{"compound": "InYLa2", "space_group": "P4/mmm", "method": "r²SCAN", "mean Bader charge (La) [e]": 0.49, "mean Bader charge (Y) [e]": 0.95, "mean Bader charge (In) [e]": -1.92}
{"compound": "Au3AgS2", "space_group": "R-3m", "system": "p-type carriers", "method": "r2SCAN + spin-orbit coupling", "Seebeck coefficient at 600 K (doping 1e+18 per cm³) [μV/K]": 679, "Seebeck coefficient at 600 K (doping 1e+19 per cm³) [μV/K]": 483, "Seebeck coefficient at 600 K (doping 1e+20 per cm³) [μV/K]": 305, "Seebeck coefficient at 600 K (doping 1e+21 per cm³) [μV/K]": 172}
{"compound": "Y3Zr2N4", "space_group": "C2/m", "system": "(001) surface", "method": "r²SCAN", "surface energy [J/m2]": 1.9}
{"compound": "MoAuN", "space_group": "P-3", "method": "r²SCAN", "volume [Å³/atom]": 13}
{"compound": "ordered TiIn0.8Al0.2", "space_group": "P4/mmm", "method": "r²SCAN", "shear modulus [GPa]": 61, "Young's modulus [GPa]": 153}
{"compound": "CsAcF4", "space_group": "P4/mmm", "method": "r²SCAN", "bulk over shear modulus": 2.17, "longitudinal sound speed [km/s]": 3.79, "transverse sound speed [km/s]": 2.02, "mean sound speed [km/s]": 2.26, "Debye temperature [K]": 244, "minimum lattice thermal conductivity [W/(m K)]": 0.57}
{"compound": "L12 Pd3Pt", "system": "biaxial ε_∥ = -2%, (001) plane", "method": "PET-OMat-S (machine-learned potential)", "lowest optical phonon at the zone centre (negative if imaginary) [cm⁻¹]": 121.7}
{"compound": "PbSnSe2", "system": "nanosheet, using the SnHgSe2 cell parameters", "method": "GGA-PBEsol", "calculated smallest direct gap [eV]": 0.691}
{"compound": "ScZnAgF6", "space_group": "P-31c", "method": "r²SCAN", "bulk over shear modulus": 3.46, "longitudinal sound speed [km/s]": 4.07, "transverse sound speed [km/s]": 1.86, "mean sound speed [km/s]": 2.10, "Debye temperature [K]": 257, "minimum lattice thermal conductivity [W/(m K)]": 0.74}
{"compound": "Ga3AlMn16Ti4", "space_group": "P-43m", "method": "PET-OMat-S (machine-learned potential)", "shear modulus (Hill average) [GPa]": 65.02, "Young's modulus (Hill average) [GPa]": 174.2, "highest zone-centre vibration of the computed cell [cm⁻¹]": 376.4, "Poisson's ratio (Hill average)": 0.340, "longitudinal speed of sound in a polycrystal [km/s]": 6.055, "transverse speed of sound in a polycrystal [km/s]": 2.982}
{"compound": "Zn2Rh3V", "space_group": "P4/mmm", "method": "r²SCAN", "interband ε2 (0.5 eV)": 66, "interband ε2 (0.75 eV)": 45, "interband ε2 (1 eV)": 39, "interband ε2 (1.25 eV)": 32, "interband ε2 (1.5 eV)": 28, "interband ε2 (2 eV)": 29}
{"compound": "C12H12N2Te2", "space_group": "P-1", "method": "r2SCAN+rVV10", "nearest neighbours (C–H) [Å]": 1.08, "nearest neighbours (C–N) [Å]": 1.33, "nearest neighbours (C–C) [Å]": 1.38, "nearest neighbours (C–Te) [Å]": 2.13}
{"compound": "Rh2NiYB", "space_group": "P4/mmm", "system": "(100) slab", "method": "RPBE", "remark": "on the YRh side of (100), next to Rh and Y", "barrier to splitting gaseous N2 in RPBE [eV]": 1.78, "barrier to splitting adsorbed N2 in RPBE [eV]": 2.40, "transition-state energy for splitting N2 in RPBE [eV]": 1.78, "energy of N2's fragments side by side in RPBE [eV]": 0.39}
{"compound": "LaRhBi2", "space_group": "P4/nmm", "method": "r2SCAN+rVV10", "sizes of spin moments (with spin-orbit coupling, Rh) [μB]": 0.46, "net spin moment (with spin-orbit coupling) [μB per formula unit]": 0.51}
{"compound": "Ag3Cu", "space_group": "P4/mmm", "method": "EAM (force field)", "volume [Å³/atom]": 16}
{"compound": "ScPd4Sb", "space_group": "C2/m", "method": "r²SCAN", "electrons per atom (filled shells, Sb 5p)": 3.4, "band centre from the Fermi level (filled shells, Sb 5p) [eV]": -4.38}
{"compound": "YZnSn2", "space_group": "P4/nmm", "system": "+1% biaxial strain in the (001) plane, other dimensions held", "method": "GGA-PBEsol", "lowest optical phonon at the zone centre (negative if imaginary) [cm⁻¹]": 53.87}
{"compound": "SrSbF5", "space_group": "Pbcm", "system": "p-type carriers", "method": "r2SCAN + spin-orbit coupling", "Seebeck coefficient at 600 K (doping 1e+18 per cm³) [μV/K]": 742, "Seebeck coefficient at 600 K (doping 1e+19 per cm³) [μV/K]": 544, "Seebeck coefficient at 600 K (doping 1e+20 per cm³) [μV/K]": 347, "Seebeck coefficient at 600 K (doping 1e+21 per cm³) [μV/K]": 162}
{"compound": "Mo3Se2S2", "space_group": "P1", "method": "r²SCAN", "states at the Fermi level per eV per atom of its element (Mo 4d)": 0.73, "states at the Fermi level per eV per atom of its element (Se 4p)": 0.23, "states at the Fermi level per eV per atom of its element (S 3p)": 0.24}
{"compound": "orthorhombic BaSi2", "space_group": "Pnma", "system": "(100) slab, Ba termination above Si, from the bulk band edges", "method": "HSE", "surface ionization energy [eV]": 3.0}
{"compound": "InIr8", "space_group": "I4/mmm", "method": "r²SCAN", "volume [Å³/atom]": 15}
{"compound": "Cu2Pt5Y3", "space_group": "P4/mbm", "method": "r²SCAN", "plasma frequency [eV]": 3.64, "rms Fermi velocity [×10⁵ m/s]": 4.95, "resistivity times mean free path [×10⁻¹⁶ Ω m²]": 19.4, "lowest plasma frequency [eV]": 2.91, "highest plasma frequency [eV]": 4.78, "resistivity times mean free path along best axis [×10⁻¹⁶ Ω m²]": 11.3}
{"compound": "C12H16CaK2N12O16", "space_group": "C2/m", "method": "r2SCAN+rVV10", "elastic constant (C11) [GPa]": 51.9, "elastic constant (C12) [GPa]": 28.8, "elastic constant (C13) [GPa]": 27.8, "elastic constant (C22) [GPa]": 92.0, "elastic constant (C23) [GPa]": 19.7, "elastic constant (C33) [GPa]": 34.6}
{"compound": "La5P4Te", "space_group": "Immm", "method": "r2SCAN+rVV10", "shear modulus [GPa]": 44.4, "Young's modulus [GPa]": 111, "Poisson ratio": 0.25, "density [g/cm³]": 5.46, "hydrostatic bulk modulus [GPa]": 74.6, "universal anisotropy index": 0.96}
{"compound": "Al2Mg2Se3S2", "space_group": "P-3m1", "method": "r2SCAN+rVV10", "energy above hull [meV/atom]": 1, "cohesive energy [eV/atom]": 4.14, "density [g/cm³]": 3.39}
{"compound": "Al5Ag7Sr", "space_group": "Imm2", "method": "r²SCAN", "shear modulus [GPa]": 34.1, "Young's modulus [GPa]": 90.6, "Poisson ratio": 0.33, "density [g/cm³]": 6.91, "hydrostatic bulk modulus [GPa]": 87.6, "universal anisotropy index": 0.70}
{"compound": "Ta3HfC2", "space_group": "P-3m1", "method": "r²SCAN", "resistivity times mean free path along worst axis [×10⁻¹⁶ Ω m²]": 25.4}
{"compound": "TiSn2O4", "space_group": "P42/mbc", "system": "ε = +3% along [110], all other strain components zero", "method": "DD-RSH-CAM", "calculated smallest direct gap [eV]": 2.532, "measured": "TiSn2O4 (P42/mbc): optical gap = 1.5 eV (roughly, the onset of the photovoltage, at an unstated temperature, by surface photovoltage spectroscopy, on a powder)"}
{"compound": "Rh2VMn", "space_group": "P4/mmm", "system": "superlattice period 4 + 4", "method": "MACE-MPA-0 (machine-learned potential)", "formation energy [eV/atom]": -0.3}
{"compound": "Ti4ZnN3", "space_group": "P63/mmc", "method": "r²SCAN", "bulk modulus [GPa]": 201}
{"compound": "IrScSr3O6", "space_group": "R-3c", "system": "p-type carriers", "method": "HSE06 + spin-orbit coupling", "remark": "The holes are so heavy that they may hop rather than move in bands, which the calculation assumes", "Seebeck coefficient at 600 K (doping 1e+18 per cm³) [μV/K]": 799, "Seebeck coefficient at 600 K (doping 1e+19 per cm³) [μV/K]": 601, "Seebeck coefficient at 600 K (doping 1e+20 per cm³) [μV/K]": 402, "Seebeck coefficient at 600 K (doping 1e+21 per cm³) [μV/K]": 197}
{"compound": "C6H22N2O6P2", "space_group": "P21/c", "method": "r2SCAN + spin-orbit coupling", "valence spin splitting [meV]": 0.00, "valence spin splitting coefficient α [eV Å]": 0.00, "conduction spin splitting [meV]": 0.00, "conduction spin splitting coefficient α [eV Å]": 0.00}